{"formula": "Ti4NiAg", "sg": "P4/mmm", "xc": "r2SCAN meta-GGA", "E_hull [meV/atom]": 0.0, "E_coh per atom [eV per atom]": 4.54, "D(EF) [per eV per atom]": 0.68, "unrenormalized Sommerfeld coefficient γ0 [mJ/(mol K²)]": 9.60, "density [g/cc]": 6.27}
{"formula": "LaNi₂P₂", "sg": "I4/mmm", "case": "(001) in-plane biaxial strain of +2%, no out-of-plane cell relaxation", "experiment": "LaNi2P2 (I4/mmm): Sommerfeld coefficient 7.4 mJ/(mol K²) (at low temperatures, from the heat capacity, on a polycrystal)", "xc": "PBEsol+DMFT", "Sommerfeld coefficient γ [mJ/(mol K²)]": 5.195}
{"formula": "orthorhombic-I ZrO2", "sg": "Pbca", "experiment": "ZrO2 (P21/c): standard entropy 50.4 J/(mol K) (298.15 K, evaluated compilation)", "xc": "r2SCAN meta-GGA", "vibrational contribution to the entropy at 50 K [J/(mol K)]": 1.8, "vibrational contribution to the entropy at 100 K [J/(mol K)]": 9.6, "vibrational contribution to the entropy at 200 K [J/(mol K)]": 30.9, "vibrational contribution to the entropy at 298 K [J/(mol K)]": 51.0, "vibrational contribution to the entropy at 600 K [J/(mol K)]": 95.7, "vibrational contribution to the entropy at 1000 K [J/(mol K)]": 132.0}
{"formula": "Ru₂Sm₅", "sg": "C2/c", "xc": "r2SCAN meta-GGA", "D(EF) [per eV per atom]": 0.79, "unrenormalized Sommerfeld coefficient γ0 [mJ/(mol K²)]": 13.02, "density [g/cc]": 8.32}
{"formula": "Ta5Mo", "sg": "P4/mmm", "xc": "r2SCAN meta-GGA", "E_hull [meV/atom]": 17, "E_coh per atom [eV per atom]": 7.64, "D(EF) [per eV per atom]": 1.05, "unrenormalized Sommerfeld coefficient γ0 [mJ/(mol K²)]": 14.88, "density [g/cc]": 15.76, "heat of formation with spin-orbit effects included [eV per atom]": -0.073}
{"formula": "Ag₄GeTe₄", "sg": "Cmcm", "xc": "r2SCAN+rVV10", "E_hull [meV/atom]": 57, "E_coh per atom [eV per atom]": 2.99, "D(EF) [per eV per atom]": 0.05, "unrenormalized Sommerfeld coefficient γ0 [mJ/(mol K²)]": 1.17, "density [g/cc]": 6.62, "heat of formation with spin-orbit effects included [eV per atom]": -0.009}
{"formula": "amorphous Si₀.₆₆₇C₀.₂₅N₀.₀₈₃:H (28 at.% H, 1.951 g/cm3)", "xc": "r2SCAN+rVV10", "remark": "a learned potential made the glass; the alloy has partly unmixed", "S_vib(300 K) [k_B per atom]": 1.61, "ZPVE [meV/atom]": 133}
{"formula": "SrO2", "sg": "I4/mmm", "experiment": "standard entropy 62 J/(mol K) (298 K), highest zone-centre phonon 865 cm⁻¹ (powder, Raman)", "xc": "r2SCAN, harmonic", "r2SCAN vibrational entropy at 298 K [J/(mol K)]": 86.4, "largest vibrational wavenumber at the Brillouin-zone centre (r2SCAN, LO shift omitted) [1/cm]": 928, "largest-magnitude imaginary frequency in the r2SCAN phonon spectrum (shown as negative, 0 if none) [1/cm]": 0, "r2SCAN frequency of the lowest optical mode at Γ (negative values denote imaginary frequencies) [1/cm]": 114, "r2SCAN phonon frequency averaged over all modes [1/cm]": 261, "r2SCAN zero-point vibrational energy [meV/atom]": 48.6}
{"formula": "Pd12CuGa3", "sg": "P4/mmm", "xc": "r2SCAN meta-GGA", "E_hull [meV/atom]": 61, "E_coh per atom [eV per atom]": 4.20, "D(EF) [per eV per atom]": 0.82, "unrenormalized Sommerfeld coefficient γ0 [mJ/(mol K²)]": 30.9, "density [g/cc]": 11.07}
{"formula": "Zr2W3Si4", "sg": "Pnma", "xc": "r2SCAN meta-GGA", "E_hull [meV/atom]": 0.0, "E_coh per atom [eV per atom]": 6.57, "D(EF) [per eV per atom]": 0.47, "unrenormalized Sommerfeld coefficient γ0 [mJ/(mol K²)]": 9.99, "density [g/cc]": 10.03, "heat of formation with spin-orbit effects included [eV per atom]": -0.555}
{"formula": "Ca₃O₁₄Sb₃Y₂", "sg": "C2/m", "xc": "r2SCAN meta-GGA", "E_hull [meV/atom]": 54, "E_coh per atom [eV per atom]": 5.42, "D(EF) [per eV per atom]": 0.22, "unrenormalized Sommerfeld coefficient γ0 [mJ/(mol K²)]": 11.4, "density [g/cc]": 5.13, "heat of formation with spin-orbit effects included [eV per atom]": -2.602}
{"formula": "CaY2Ni", "sg": "P4/mmm", "xc": "r2SCAN meta-GGA", "E_hull [meV/atom]": 88, "E_coh per atom [eV per atom]": 3.85, "D(EF) [per eV per atom]": 0.73, "unrenormalized Sommerfeld coefficient γ0 [mJ/(mol K²)]": 6.84, "density [g/cc]": 4.09}
{"formula": "Li₂PuSe₆Zr₂", "sg": "C2/m", "xc": "r2SCAN meta-GGA", "E_hull [meV/atom]": 37, "E_coh per atom [eV per atom]": 4.61, "D(EF) [per eV per atom]": 0.35, "unrenormalized Sommerfeld coefficient γ0 [mJ/(mol K²)]": 9.1, "density [g/cc]": 5.80, "heat of formation with spin-orbit effects included [eV per atom]": -1.611}
{"formula": "Mn2PdO6", "sg": "P-31m", "xc": "r2SCAN+U+rVV10", "vibrational contribution to the entropy at 50 K [J/(mol K)]": 6.3, "vibrational contribution to the entropy at 100 K [J/(mol K)]": 23.4, "vibrational contribution to the entropy at 200 K [J/(mol K)]": 72.9, "vibrational contribution to the entropy at 298 K [J/(mol K)]": 126.0, "vibrational contribution to the entropy at 600 K [J/(mol K)]": 253.8, "vibrational contribution to the entropy at 1000 K [J/(mol K)]": 360.9}
{"formula": "amorphous Sn-In-Al-Ga-O (cation ratio Sn:In:Al:Ga = 40:28:25:7)", "xc": "r2SCAN+rVV10", "remark": "a learned potential made the glass", "S_vib(300 K) [k_B per atom]": 2.24, "ZPVE [meV/atom]": 72.0}
{"formula": "ordered MoSe₁.₅S₀.₅", "sg": "P-6m2", "xc": "r2SCAN+rVV10", "vibrational contribution to the entropy at 50 K [J/(mol K)]": 5.4, "vibrational contribution to the entropy at 100 K [J/(mol K)]": 21.3, "vibrational contribution to the entropy at 200 K [J/(mol K)]": 54.9, "vibrational contribution to the entropy at 298 K [J/(mol K)]": 80.1, "vibrational contribution to the entropy at 600 K [J/(mol K)]": 129.6, "vibrational contribution to the entropy at 1000 K [J/(mol K)]": 167.1}